Experimentally, FeCr2O4 (spinel, Fd-3m) has a saturation moment per atom of 0.11 μB. With r²SCAN+U, we obtain for FeCr2O4 (I41/amd) a largest atom-resolved magnetic moment of 3.32 μB, a spontaneous magnetization of 0.31 T and an energy advantage of parallel spin alignment over the best alternative arrangement of -37.8 meV per magnetic atom.
Calculations on triclinic CoSeO3·H2O (P-1, no. 2) (double counting: following, kelvin: 600) with PBEsol+DMFT at 600 K, paramagnetic yield a calculated energy gap of the paramagnetic state from dynamical mean-field theory of 4.4 eV, a maximum persistent local magnetic moment along one axis in the paramagnetic state (DMFT) of 2.9 μB and a largest instantaneous local magnetic moment along one axis from DMFT of 2.90 μB.
Experimentally, Au (Fm-3m) has a shear modulus of 27 GPa, a Young's modulus of 82.7 GPa (fcc), a C11 of 191 GPa (cubic, single crystal, 298 K, adiabatic) and a C12 of 164 GPa (single crystal, 298 K, adiabatic). With PBEsol, we obtain for fcc gold an average DOS within approximately ±0.2 eV of the Fermi level of 0.284 states/eV per atom, a mean carrier speed at the Fermi energy of 13.38 10⁵ m/s, an arithmetic mean of the Voigt and Reuss shear moduli of 23.78 GPa, an E_Hill of 68.25 GPa, a single-crystal elastic constant C11 of 193.0 GPa and a single-crystal elastic constant C12 of 166.5 GPa.
Calculations on P substituting for S (next to 3 Mo) in WMoS2Se2 (P3m1) (under -1.5% of biaxial strain in the (0001) plane, 1 in 8) with optB88-vdW (remark: doubtful: it includes the strain energy of another functional's geometry) yield a substitutional energy of 2.1 eV.
Calculations on chalcopyrite-type BeSiP2 with r²SCAN yield a calculated VBM–CBM gap of 1.5 eV.
With r²SCAN+rVV10, we obtain for tetragonal CsBa2HfS4Cl (I4/mcm, no. 140) (remark: with a line 97% as strong at 141 cm⁻¹) a frequency of the most intense Raman mode in the 120–400 cm⁻¹ range of 194 cm⁻¹.
With PBE+U, we obtain for CsRbFe2F8 (P4/nmm) a maximum site-projected spin moment of 4.400 μB.
Experimentally, CaSb2O6 (P-31m) has a = 5.23, c = 5.02 Å (PbSb2O6 type). With PBEsol, we obtain for rosiaite-type calcium metaantimonate a density ρ of 5.215 g/cm^3, an average nearest-neighbor distance of 2.048 angstrom, a cell length a of 5.270 angstrom, a cell parameter along the c axis of 5.025 angstrom and a mean bond length between the Ca site and its 6 nearest neighbours of 2.395 angstrom.
Calculations on Ni3Si (Pm-3m) (at 3 GPa) with AM05 yield a V/N of 10 Å³/atom.
Calculations on hexagonal Ba2FeRuO6 (P-6m2, no. 187) with r²SCAN+U yield a density ρ of 6.33 g/cm^3 and a decomposition energy (negative if stable) of 31 meV atom⁻¹.
With PBE with independent particles and HSE06's gap, where absorption reaches 1 per μm, we obtain for Sr2BeMoN4 (I-4) (gap: HSE06, wavelength: 589, thickness: 500) (remark: by direct transitions alone, 0.04 eV above the indirect gap) an absorption onset (α = 1 μm⁻¹) of 3.21 eV.
With r²SCAN, we obtain for hexagonal Os6RhIr (P-6m2, no. 187) a formation enthalpy of 0.0 eV atom⁻¹.
With r²SCAN, we obtain for rhombohedral Li2Cu3Zn (R-3m, no. 166) a density ρ of 5.42 g/cm^3, a cohesive energy Ec of 2.82 eV atom⁻¹ and a D(EF) of 0.29 per eV per atom.
With TASK, we obtain for β-silver aluminate a calculated Eg,dir^TASK − Eg,fund^TASK of 0.21 eV.
With r²SCAN, we obtain for orthorhombic ScWB4 (Pmmm, no. 47) a bulk modulus K of 266 GPa.
In the lab, Ho2O3 (Ia-3) shows a band gap of 5.3 eV. Calculations on hexagonal holmium oxide with HSE06 (remark: 4f levels left out) yield a calculated minimum direct energy gap of 6.10 eV.